r2SCAN+rVV10 run on Ge₂S₆SnSr (C2/c) finished: atomic volume = 25.1 Å^3/atom
DFT-HSE06 run on Ge₃O₄(110) slab (P4₂/mbc), Ge termination above O, from the bulk band edges finished: surface electron affinity χ = 2.01 eV
r2SCAN+D3(BJ) run on Zr3S2Se4 (R3), +1% uniaxial strain along [0001] (remark: without LO-TO splitting) finished: highest optical phonon frequency at Γ = 307 cm⁻¹
r2SCAN+rVV10 run on BaGeSe₄Zn (Ama2) finished: pressure coefficient of the band gap dE_g/dP = -54.6 meV/GPa, theoretical bandgap volume deformation potential αV = 1.70 eV, theoretical volume deformation potential of the minimum direct band gap = 1.56 eV, bulk modulus B = 31.2 GPa
DFT-HSE06 run on nitratine (NNaO₃) finished: electronic part of the relative permittivity (εel) = 2.17, optical refractive index = 1.47, birefringence = 0.216, normal-incidence reflectivity from ε∞ = 0.037, electronic polarizability αe = 4.09 Å³ per formula unit; vs experiment: refractive index 1.5 (nitratine, at 589 nm, mean refractive index), size of the birefringence 0.25 (at 589 nm)
DFT-r2SCAN run on CaO₇Rb₂V₂ (P2₁/c) finished: electric field gradient Vzz at Ca = 0.72 ×10²¹ V/m², electric field gradient asymmetry η at the calcium nucleus = 0.66, abs(CQ) for Ca = 0.709 MHz, Ca NQR frequency ν_NQR (highest line) = 0.145 MHz
DFT-r2SCAN run on 6H-ZnSe (P63mc), (10-10) surface, ending in half a plane of ZnSe over ZnSe finished: surface relaxation Δz of the outer Zn atoms (relative to the slab center, outward positive) = -0.56 angstrom, surface relaxation Δz of the outer Se atoms (relative to the slab center, outward positive) = 0.20 angstrom
DFT-PBEsol run on antiperovskite BInSc₃ (Pm3̄m) finished: atomic volume = 20.0 Å^3/atom; vs experiment: volume 18.96 Å³/atom (diffraction)
r2SCAN+U run on Sr2NpMoO6 (P21/c) finished: enthalpy of formation = -3.01 eV per atom
r2SCAN+U run on BaCuO₇V₂ (Pnma) finished: theoretical band gap Eg = 2.21 eV
DFT-r2SCAN run on Ga₄Sc₃Ti (Pmma) finished: atomic volume = 17.9 Å^3/atom
r2SCAN+rVV10 run on B₁₁Ba₄FO₂₀ (Cmc2₁) finished: atomic volume = 11.9 Å^3/atom; vs experiment: volume 12.04 Å³/atom (296 K, diffraction)
DFT-r2SCAN run on Te₄Zr₅(210) slab (I4/m) finished: surface energy = 0.63 J m-2
PET-MAD-S 1.6 (machine-learned potential) run on Ga₂PdRu (P4/mmm) finished: enthalpy of formation = -0.55 eV per atom
DFT-r2SCAN run on Si₆Ta₂Ti (C222) finished: absorption cross section per particle volume (C_abs/V) for a small sphere immersed in water, 400 to 700 nm = 7.9 μm²/μm³, absorption cross section per particle volume (C_abs/V) for a small sphere immersed in water, 700 to 1350 nm = 5.1 μm²/μm³
DFT-r2SCAN run on GeNiTa₂ (P1̄) finished: electric field gradient Vzz at Ni = 3.00 ×10²¹ V/m², electric field gradient asymmetry η at the nickel nucleus = 0.57, abs(CQ) for Ni = 11.8 MHz, Ni NQR frequency ν_NQR (highest line) = 6.19 MHz, electric field gradient Vzz at Ge = 9.50 ×10²¹ V/m², electric field gradient asymmetry η at the germanium nucleus = 0.31
HSE06 + spin-orbit coupling run on As₃Ga₅S₃ (Pmm2) finished: intrinsic conductivity normalised by the relaxation time τ at 900 K = 0.00011 ×10¹⁸ per Ω m s
DFT-r2SCAN run on InN₄PZn₂ (Pmn2₁) finished: rms displacement of P along the a axis at 298 K = 0.053 angstrom, root mean square displacement (RMSD) of P along the crystallographic b axis at 298 K = 0.054 angstrom, rms displacement of P along c at 298 K = 0.054 angstrom, rms displacement of N along the a axis at 298 K = 0.066 angstrom, root mean square displacement (RMSD) of N along the crystallographic b axis at 298 K = 0.066 angstrom, rms displacement of N along c at 298 K = 0.066 angstrom
DFT-r2SCAN run on O₄SnW (Cmmm) finished: atomic volume = 11.8 Å^3/atom; vs experiment: O4SnW (Pnna): volume 13.65 Å³/atom (diffraction)
r2SCAN+rVV10 run on Ag₂CdS₄Sn (Pc) finished: G-modulus = 12.6 GPa, modulus of elasticity = 35.3 GPa, Poisson ratio (ν) = 0.40, volumetric mass density = 4.93 g cm⁻³, bulk modulus B = 59.0 GPa, A^U = 0.31; vs experiment: Ag2CdS4Sn (orthorhombic, Cmc21): density 4.9521 g/cm³ (X-ray density)
DFT-r2SCAN run on MoNb₂Ti₆ (P3̄m1) finished: atomic volume = 17.1 Å^3/atom
EV93 run on Ag₂CdS₂Se₂Sn (C2), P at the Se position (PSe), 1 in 8 finished: theoretical largest spacing between adjacent energy levels near the Fermi level = 0.435 eV, theoretical E_gap (HOMO-LUMO) = 0.000 eV
DFT-r2SCAN run on AgCsTe₃Th (Cmcm) finished: theoretical band gap Eg = 1.68 eV
r2SCAN+rVV10 run on SnS2 (R-3m) finished: atomic volume = 23.2 Å^3/atom